DFT results

Within HSE (33% exact exchange) defect energies in mass action, Ge-doped GaAs (10^17.08 cm⁻³) grown at 800 °C with an anion share of 0 is found to have a log₁₀ of the valence-band hole concentration in cm⁻³ of 17.01, a log10 of the compensating charge concentration in cm⁻³ of 12.1, a log10 of the solubility limit in cm⁻³ of 19.70 and a solute supersaturation Δμ of -1.01 eV.
When HfC (Fm-3m) is measured, the formation enthalpy is -208 kJ/mol (NaCl-type). rock-salt HfC [Fm-3m] was studied in GGA-PBE, where its ΔH<sub>f</sub> equals -0.99 eV per atom.
alpha-NaAlH<sub>4</sub> was studied in a fit to the RPA's screening (on r2SCAN's bands), where its range-separation parameter μ equals 1.15 Å⁻¹.
Within HSE06 hybrid DFT, CaSc<sub>2</sub>ThO<sub>6</sub> [R3] is found to have a theoretical E<sub>g</sub> of 6.10 eV.
Measurements on Ag (Fm-3m) find a bulk modulus of 101.2 GPa (single crystal, from literature single-crystal elastic constants). Within GGA-PBEsol, Ag [Fm-3m] is found to have a B<sub>0</sub> of 120 GPa.
L10 TiAl (external pressure of 2 GPa) was studied in EAM (force field) (remark: without LO-TO splitting), where its maximum zone-center phonon frequency (no LO-TO splitting) equals 426 cm⁻¹.
Mg<sub>6</sub>Pd [Cmcm] was studied in GGA-PBE, where its theoretical E<sub>g</sub> equals 0.00 eV.
Within rev-vdW-DF2, Sr<sub>2</sub>ZnP<sub>2</sub> [I4/mmm] is found to have a min. optical phonon freq. at Γ (imag. as negative) of 47.55 cm⁻¹.
As measured, unstrained SiC (cubic, F-43m) has a smallest direct gap of 6.0 eV (300 K). Within GFN1-xTB (tight binding), 3C-SiC ([001] axis strained uniaxially by -1%) is found to have a theoretical minimum vertical band gap of 3.830 eV.
Tl2ZrTeO6 [Fm-3m] was studied in r2SCAN meta-GGA, where its static relative permittivity equals 39.9.
Within GGA-PBE, rocksalt SnAs is found to have a density of states N(E) averaged over approximately E<sub>F</sub> ± 0.2 eV of 0.312 states/eV per atom, an average Fermi velocity of 15.03 10⁵ m/s, a direction-averaged Drude plasma frequency of 8.873 eV and a directionally averaged resistivity–mean free path product of 9.289 10⁻¹⁶ Ω m².
inverse spinel CuFe<sub>2</sub>O<sub>4</sub> [Imma] (double counting: following, kelvin: 600) was studied in PBEsol+DMFT at 600 K, where its minimum of the magnetic-ion character at the VBM and at the CBM (DMFT, 0 if gapless or if the gap is set by a wide band) equals 20 %.
Experimentally, unstrained LaC2 (tI6 (CaC2 type), I4/mmm) has a band gap of 0 eV (a metal, no gap). Within GGA-PBEsol, LaC2 [I4/mmm] (on the lattice of CaC2) is found to have a theoretical E<sub>g</sub> of 0.00 eV.
ZnIn2Se4 [I-4] was studied in DFT-LDA, where its hole eff. mass (directional harmonic avg.) equals 0.196 mₑ.
Within GGA-PBEsol, ErS<sub>2</sub> [P2<sub>1</sub>/c] (remark: 4f moments left out) is found to have a magnetization M of 0.00 μ_B/atom.
When GaSe (2H) is measured, the band gap is 2.1 eV (indirect). GaSe [P2/m] was studied in HSE06 hybrid DFT, where its theoretical E<sub>g</sub> equals 1.93 eV.
Within GGA-PBEsol, PbGe<sub>3</sub>O<sub>8</sub> [Immm] is found to have a ρ<sub>calc</sub> of 7.233 g/cm^3, a mean nearest-neighbour distance of 1.916 Å, a unit-cell parameter a of 6.043 Å, a lattice parameter b of 6.400 Å, a unit-cell parameter c of 6.566 Å and a mean nearest-neighbour (NN) distance of lead for a coordination number of 6 of 2.108 Å.
Within r2SCAN, from the optical spectrum, Na<sub>8</sub>PdBi<sub>7</sub>Sb<sub>2</sub> [Pm] (wavelength: 633, thickness: 10) is found to have a plasma frequency ω<sub>p</sub> of the free electrons of 5.95 eV.
TaNb<sub>3</sub>O<sub>10</sub> [P1] was studied in r2SCAN meta-GGA, where its high-frequency dielectric constant equals 5.53, its lowest zone-center optical phonon frequency equals 99 cm⁻¹ and its ω<sub>max</sub>(Γ) with LO–TO splitting equals 975 cm⁻¹.
Tl<sub>3</sub>BiTe<sub>3</sub> [R3m] was studied in r2SCAN+rVV10, where its mean atomic volume equals 35.5 A^3/atom.
Within r2SCAN meta-GGA, Na<sub>2</sub>BeCl<sub>4</sub> [Pc] is found to have a maximum electromechanical coupling coefficient k_t² of 20.5 %, a maximum longitudinal piezoelectric stress coefficient of 0.69 C/m2, a maximum effective transverse piezoelectric coefficient e<sub>31</sub>,f of 0.75 C/m2, a largest ratio of the squared effective piezoelectric coefficient e<sub>31</sub>,f to the absolute permittivity of 5.7 GPa, a hydrostatic piezoelectric coefficient d<sub>h</sub> of 18.3 pC/N and a largest squared coupling factor of the thickness-shear mode of 36.7 %.
Within SevenNet-0 (machine-learned potential), TaIrNiAl [P4mm] (remark: doubtful: it relaxed to a cell whose proportions differ from the given one's by over 8%) is found to have a min. optical phonon freq. at Γ (imag. as negative) of 67.18 cm⁻¹.
Cs<sub>2</sub>Ge<sub>2</sub>IBr<sub>5</sub> [Pm] was studied in r2SCAN+rVV10, where its ρ<sub>calc</sub> equals 4.30 g/cm^3, its energy above the convex hull of competing phases equals 5 meV per atom and its cohesive energy E<sub>c</sub> equals 3.04 eV per atom.
ZrSnCl<sub>6</sub> [P-31c] was studied in r2SCAN meta-GGA, where its ρ<sub>calc</sub> equals 2.80 g/cm^3, its energy above the convex hull of competing phases equals -4 meV per atom and its cohesive energy E<sub>c</sub> equals 3.84 eV per atom.